DFT results

Bi2 In2 Sn5 (space group No. 12); r2SCAN+rVV10; unsigned quadrupole coupling constant (QCC) of Bi 64.8 MHz; highest Bi NQR frequency 10.7 MHz
hexagonal Sb2Te, +0.8% uniaxial deformation along [1-100]; r2SCAN meta-GGA; DOS near EF (about ±0.2 eV) 0.070 states/eV per atom
monoclinic HfO2 (space group P21/c), F on O's site next to Mg on Hf's site; HSE06 hybrid DFT (remark: the host may rearrange around F_O–Mg_Hf(+1); shallow levels aren't counted); highest thermodynamically stable charge state 1 e
Ge2 Pd4 Si2 W2 Zr1 (space group No. 71); PET-OMat-S (machine-learned potential); G_VRH 58.46 GPa; isotropic Young's modulus in the Voigt–Reuss–Hill (VRH) scheme 157.9 GPa; Voigt-Reuss-Hill Poisson ratio ν_VRH 0.350; longitudinal sound velocity vl (polycrystalline) 4.936 km s⁻¹; transverse sound velocity vt of the polycrystalline aggregate 2.369 km s⁻¹; Debye temperature from elastic constants 316.5 K
C6Te2F12 (space group P21/c); HSE06 hybrid DFT; calculated bandgap energy 2.99 eV
matlockite-type SrClF; r2SCAN+rVV10; volume per atom 19.4 A^3/atom [lab value: volume 19.74 Å³/atom (diffraction)]
Ni5 S1 (space group No. 2), using the Pd5S cell parameters; HSE06 hybrid DFT; calculated bandgap energy 0.00 eV
zinc blende BAs; HSE06+BSE; median of the optical transition energies 5.732 eV
Cd1 Ga1 In1 O4 (space group No. 63); r2SCAN meta-GGA; shear modulus G 48 GPa; Young's modulus 131 GPa
Ir5 Th1 (space group No. 191); r2SCAN meta-GGA (remark: metallic, and in good metals electrons carry most of the heat); Pugh's ductility index (B/G) 2.55; speed of sound (longitudinal) 4.64 km s⁻¹; shear sound velocity 2.36 km s⁻¹; mean sound speed 2.64 km s⁻¹; Debye temperature θD 302 K; κ_min 0.77 W m-1 K-1
Al2 Ga1 Rh5 (space group No. 55); r2SCAN meta-GGA; elastic constant C11 365 GPa; elastic constant C12 135 GPa; elastic constant C13 155 GPa; elastic constant C22 369 GPa; elastic constant C23 163 GPa; elastic constant C33 359 GPa
K1 Na5 Se3 (space group No. 63); HSE06 hybrid DFT; calculated minimum direct band gap 2.89 eV; calculated energy gap including spin-orbit interaction 2.78 eV
Ni1 Pd1 Sn1 Ti1 (space group No. 216); MACE-MPA-0 (machine-learned potential); C11 143.0 GPa; C12 147.2 GPa; C44 65.38 GPa
Ag2ZrF6 (space group P21/c); r2SCAN meta-GGA; shear modulus G 5.1 GPa; Young's modulus 14.0 GPa; Poisson ratio (ν) 0.37; volumetric mass density 4.59 g/cc; modulus of hydrostatic compression 15.6 GPa; universal anisotropy index A^U 0.97
F-43m InAs(110) on I-42d CuAlTe2(110), fit 3; HSE06 hybrid DFT (remark: this method missed its lab check); VBO (InAs relative to CuAlTe2) -0.01 eV; CBO (InAs relative to CuAlTe2) -1.83 eV
Ni2 Yb1 Zn3 (space group No. 191); r2SCAN meta-GGA; unscreened intraband plasma energy 4.94 eV; lowest unscreened intraband plasma energy over electric-field directions 3.95 eV; lowest plasmon energy ħω_pl 12.59 eV; plasmonic quality factor −ε1/ε2 at 633 nm 0.42; solar absorptance at zero transmittance 34 %; daylight transmission at 10 nm thickness 32 %
Sr2RuH6 (space group Fm-3m), +2% biaxial strain in the (001) plane; DFT-LDA; volume per atom 11.8 A^3/atom [lab value: unstrained Sr2RuH6 (Fm-3m): volume 12.19 Å³/atom (diffraction)]
C19H14FNO2 (space group No. 2); r2SCAN+rVV10; energy above hull (E_hull) 243 meV atom⁻¹; E_coh per atom 5.29 eV per atom; volumetric mass density 1.45 g/cc
scheelite-type YVO4 (space group No. 88); r2SCAN meta-GGA; incompressibility 155 GPa [lab value: bulk modulus 138 GPa (powder, high-pressure XRD)]
B15 Ba1 K7 Lu2 O30 (space group No. 155); r2SCAN shifted to the HSE06 gap; refractive index extrapolated to infinite wavelength 1.55; optical permittivity ε_opt 2.39; RI at 589 nm 1.56; zero-frequency electronic birefringence Δn(0) 0.008; birefringence at a wavelength of 589 nm 0.008; Vd 72
BaNiO2 (space group Cmcm), (100) surface, 14.1 Å film; r2SCAN+rVV10 (remark: doubtful: the gap is so narrow that the bands may be crossed or inverted); calculated bandgap energy 0.05 eV
Ga2 S1 Se2 (space group No. 9), at T = 600 K; r2SCAN meta-GGA; lattice contribution to the thermal conductivity along a within one grain of size 100 nm 1.1 W m-1 K-1; κL ∥ b (within one 100 nm grain) 0.97 W m-1 K-1; c-axis lattice thermal conductivity of a single 100 nm grain 1.6 W m-1 K-1
Cu1 Nb1 Pd1 Ru1 (space group No. 47); r2SCAN meta-GGA; lowest Γ-point phonon frequency excluding acoustic modes (imaginary reported as negative) 114.2 cm⁻¹; electron-phonon coupling constant λ 0.235; electron mean free path at 300 K 17.69 nm
Ba2 Ca1 Mg1 (space group No. 99); r2SCAN meta-GGA; formation energy -0.02 eV per atom
S1 Se1 Zr1 (space group No. 11), at T = 600 K; r2SCAN+rVV10; frequency ω at which the normalized cumulative κL reaches 50% 43 cm⁻¹; frequency ω at which the normalized cumulative κL reaches 90% 123 cm⁻¹
low-temperature phase MnBi; r2SCAN meta-GGA; real permittivity ε′ at 633 nm -0.09; Im(ε) at 633 nm 14
Bi5 In1 Zn2 (space group No. 8); r2SCAN+rVV10 (remark: with spin-orbit coupling); energy relative to competing phases 122 meV atom⁻¹
ordered ReSTe0.75Se0.25 (space group No. 160), +1% equibiaxial strain in (0001); r2SCAN meta-GGA; lowest Γ-point phonon frequency excluding acoustic modes (imaginary reported as negative) 93.02 cm⁻¹
monolayer MoSSe (S side down) on HfN(100); r2SCAN+rVV10 with HSE06 band edges (remark: this method failed a lab check: a barrier's change between two contacts, against spectra); Schottky barrier Φn 0.371 eV; Schottky barrier Φp 1.58 eV
Ac1 Fe2 O8 Pa1 (space group No. 119); r2SCAN+U; calculated minimum direct band gap 1.06 eV; calculated energy gap including spin-orbit interaction 0.73 eV
(11-20)-oriented Al3 Sb1 Te3 surface (space group No. 160); r2SCAN meta-GGA; γ_surf 0.56 J m-2
Ni4 Rh1 Zn5 (space group No. 123); r2SCAN meta-GGA; volume per atom 11.9 A^3/atom